Calculated properties

We ran DFT-PBE on tetragonal LuRu2Si2 (space group I4/mmm) and found that its volume is 16.4 Å3/atom. Experimentally, LuRu2Si2 (I4/mmm) has a volume of 16.06 Å³/atom (diffraction).
When MgO (-1.2% (001) biaxial strain) is calculated with rigid-ion Morse (force field), the volume is 9.4 Å3/atom. In experiments on unstrained MgO (Fm-3m), the volume is 9.34 Å³/atom (diffraction).
When orthorhombic Br4Os (space group Cmmm) is calculated with DFT-r2SCAN, the volume is 29.7 Å3/atom.
We ran DFT-HSE06 on GeSeS (space group Cc) and found that its volume is 26.7 Å3/atom.
When orthorhombic Pd2Th (space group Cmcm) is calculated with DFT-r2SCAN, the volume is 20.7 Å3/atom.
When cubic Cs2GeH6 (space group Fm-3m) is calculated with DFT (LDA), the volume is 15.6 Å3/atom.
We ran DFT-r2SCAN on orthorhombic AsH2Rb (space group Amm2) and found that its volume is 21.8 Å3/atom.
We ran DFT-PBEsol on TiTaMoAl5 (space group P4/mmm) and found that its volume is 15.6 Å3/atom.
We ran optB88-vdW on rhombohedral NiRu (space group R-3m) and found that its volume is 12.5 Å3/atom.
When orthorhombic O3TiTl2 (space group Cmcm) is calculated with DFT-PBE, the volume is 17.6 Å3/atom.
We ran DFT-PBEsol on hexagonal AuNa2Sn3 (space group P6_3/mmc) and found that its volume is 25.2 Å3/atom.
When trigonal CNbTa (space group P3m1) is calculated with DFT-PBEsol, the volume is 13.7 Å3/atom.